| compound | space group | case | experiment | theory | remark | result |
|---|---|---|---|---|---|---|
| cubic ZnS | - | +1.6% (001) biaxial strain, out-of-plane dimension fixed | - | DFT-PBEsol | doubtful | mean in-plane normal stress in the tension-positive convention 2.385 GPa |
| KAuTe | Cmcm | - | - | r2SCAN+rVV10 | - | density 5.98 g/cm^3; decomposition energy ΔE_d (compound minus competing phases) 40 meV atom⁻¹; cohesive energy of the solid 3.10 eV/atom |
| V₂MoB₆ | P6/mmm | - | - | DFT-PBE | - | magnetization M 0.0 μ_B/atom |
| CuO | P4₂/mmc | - | CuO (C2/c): volume = 10.13 Å³/atom (diffraction) | SevenNet-0 (machine-learned potential) | - | average volume per atom 11 A^3/atom |
| cubic BAs | - | ε_biax = +2.4% in the (111) plane | unstrained BAs (F-43m): smallest direct gap = 4.12 eV (298 K, ellipsometry) | DFT-HSE06 | - | calculated lowest direct band-gap energy E_dir 3.834 eV |
| SrPtAl3 | I4mm | - | - | DFT-r2SCAN | - | bulk modulus B 81 GPa |
| AcPdBi | F4̄3m | - | - | DFT-HSE06 | - | calculated smallest direct gap 0.17 eV |
| GaSbO4 | Cmmm | - | - | DFT-r2SCAN | - | calculated energy band gap 1.9 eV |
| Hf2OsTe2 | R3m | - | - | r2SCAN+rVV10 | - | average volume per atom 26 A^3/atom |
| KNbMoO6 | Cm | - | - | DFT-r2SCAN | - | density 4.26 g/cm^3; cohesive energy of the solid 5.78 eV/atom |
| AlSb | F-43m | +3% biaxial strain in the (110) plane, other dimensions held | - | DFT-PBE | - | E_strain 19.05 meV atom⁻¹; mean in-plane normal stress in the tension-positive convention 3.170 GPa |
| K₂Ge₂O₃ | I2₁3 | - | - | DFT-r2SCAN | - | formation energy -1.6 eV/atom |